Simulation summary

1. Sr3SiO [Imma], +1% biaxial strain in the (100) plane, other dimensions held: r²SCANh computed min. direct gap 0.780 eV [experiment: unstrained Sr3SiO (Pnma): band gap 0.84 eV (powder, diffuse reflectance)]
2. C52H32N6 [P-1], at 1 GPa: rVV10 computed min. direct gap 1.305 eV
3. antifluorite dimagnesium carbide, +3% biaxial strain in the (001) plane, other dimensions held: DD-r²SCANH computed min. direct gap 2.050 eV
4. Y2ScInN4 [No. 25], -3.6% uniaxial strain along [001], other dimensions held: HSE06 hybrid DFT computed min. direct gap 1.734 eV